DFT results

r2SCAN run on tetragonal Ag₄TeS₅ (I4/m, tetragonal) finished: isochoric heat capacity (50 K) = 104 J/(mol K), isochoric heat capacity (100 K) = 181 J/(mol K), isochoric heat capacity (200 K) = 228 J/(mol K), isochoric heat capacity (298 K) = 239 J/(mol K), isochoric heat capacity (600 K) = 247 J/(mol K), isochoric heat capacity (1000 K) = 248 J/(mol K)
r2SCAN run on YAu2InGa (P4/nmm) finished: energy above hull = 36 meV/atom, cohesive energy = 3.88 eV/atom, states at Fermi level = 0.45 per eV per atom, unenhanced Sommerfeld coefficient = 5.30 mJ/(mol K²), density = 10.51 g/cm³, formation energy with spin-orbit coupling = -0.667 eV/atom
r2SCAN run on tetragonal SrGaN (P4/nmm, tetragonal) finished: energy above hull = 22 meV/atom, cohesive energy = 3.86 eV/atom, states at Fermi level = 0.17 per eV per atom, unenhanced Sommerfeld coefficient = 1.20 mJ/(mol K²), density = 5.08 g/cm³
r2SCAN run on Ag2HgGeSeS3 (Cm) finished: isochoric heat capacity (50 K) = 81.6 J/(mol K), isochoric heat capacity (100 K) = 130.4 J/(mol K), isochoric heat capacity (200 K) = 172.8 J/(mol K), isochoric heat capacity (298 K) = 186.4 J/(mol K), isochoric heat capacity (600 K) = 196.0 J/(mol K), isochoric heat capacity (1000 K) = 198.4 J/(mol K)
r2SCAN run on Pd3TlH (Pm-3m) finished: density at 300 K = 12.38 g/cm³, static bulk modulus = 150 GPa, bulk modulus at 0 K = 142 GPa, bulk modulus at 300 K = 131 GPa, heat capacity at constant pressure at 300 K = 126.5 J/(mol K), specific heat at 300 K = 0.241 J/(g K)
PBEsol run on zinc-blende InP finished: mean linear thermal expansion coefficient at 300 K = 4.392 10⁻⁶/K, mean Grüneisen parameter at 300 K = 0.594, heat capacity at constant pressure at 300 K = 45.32 J/(mol K), entropy at 298.15 K = 64.68 J/(mol K) [measured: linear thermal expansion coefficient 4.56 10⁻⁶/K (300 K, handbook value), Grüneisen parameter 0.6 (high-temperature value, thermal expansion), heat capacity 45.2 J/(mol K) (zincblende, 300 K, labelled c_v), standard entropy 59.8 J/(mol K) (298 K)]
r2SCAN run on cubic Sr₂AgGe (Fm3̄m, cubic) finished: energy above hull = 84 meV/atom, cohesive energy = 3.03 eV/atom, states at Fermi level = 0.60 per eV per atom, unenhanced Sommerfeld coefficient = 5.68 mJ/(mol K²), density = 5.18 g/cm³
r2SCAN run on orthorhombic HfNbMo₆ (Amm2, orthorhombic) finished: energy above hull = 54 meV/atom, cohesive energy = 5.88 eV/atom, states at Fermi level = 0.54 per eV per atom, unenhanced Sommerfeld coefficient = 10.16 mJ/(mol K²), density = 10.72 g/cm³, formation energy with spin-orbit coupling = -0.056 eV/atom
r2SCAN run on orthorhombic Fe₄CoIr₅ (Pmmm, orthorhombic) finished: energy above hull = 28 meV/atom, cohesive energy = 6.04 eV/atom, states at Fermi level = 0.48 per eV per atom, unenhanced Sommerfeld coefficient = 11.4 mJ/(mol K²), density = 15.59 g/cm³, formation energy with spin-orbit coupling = -0.137 eV/atom
PBEsol+DMFT run on tetragonal Sc₃ZrPd₂ (P4/mmm, tetragonal) finished: electronic heat capacity coefficient γ = 15.606 mJ/(mol K²)
r2SCAN run on orthorhombic YRuIn₄ (Pmma, orthorhombic) finished: energy above hull = 32 meV/atom, cohesive energy = 3.72 eV/atom, states at Fermi level = 0.31 per eV per atom, unenhanced Sommerfeld coefficient = 4.38 mJ/(mol K²), density = 7.97 g/cm³
r²SCAN+rVV10 run on Ta–Ti–La–O glass (15.9 at.% Ta, 9.5 at.% Ti, 6.3 at.% La and 68.3 at.% O) (remark: a learned potential made the glass) finished: vibrational entropy at 300 K = 2.44 k_B per atom, zero-point energy = 69.6 meV/atom